scheelite-type SrMoO4 (I41/a): calculated and measured properties

C44
- calculated, LDA: 36.75 GPa
- calculated, PBEsol: 33.74 GPa
- calculated, r2SCAN: 36.4 GPa
- calculated, PET-OMAD-S (machine-learned potential): 32.93 GPa
- calculated, PET-OMat-S (machine-learned potential): 30.04 GPa
- experiment: 34.9 GPa (ultrasound velocities)
- experiment: 35 GPa (tetragonal)
- experiment: 34.99 GPa (single crystal)

Transverse speed of sound
- calculated, PBEsol: 2.66 km/s
- calculated, LDA: 2.69 km/s
- calculated, rev-vdW-DF2: 2.72 km/s
- calculated, revPBE+D3: 2.68 km/s
- calculated, PBE: 2.6 km/s
- calculated, vdW-DF2: 2.75 km/s
- calculated, LAK: 2.87 km/s
- calculated, rVV10: 2.76 km/s
- calculated, r2SCAN+D4: 2.79 km/s
- calculated, optB86b-vdW: 2.73 km/s
- calculated, PBE+U: 2.61 km/s
- calculated, r2SCAN: 2.76 km/s
- calculated, PBE+D3: 2.69 km/s
- calculated, optB88-vdW: 2.75 km/s
- experiment: 2.83 km/s (298 K, Hill average from single-crystal elastic constants, ultrasonic pulse)

Entropy at 300 K
- calculated, r2SCAN: 132.8 J/(K mol SrMoO4)
- calculated, PBEsol: 136 J/(K mol SrMoO4)
- calculated, PET-OMAD-S (machine-learned potential): 138.1 J/(K mol SrMoO4)
- experiment: 30.8 cal/(mol K) (standard entropy, 298 K)
- experiment: 136.6 J/(mol K) (standard entropy, 298.15 K, low-temperature calorimetry)
- experiment: 128.9 J/(mol K) (standard entropy, tetragonal, 298 K)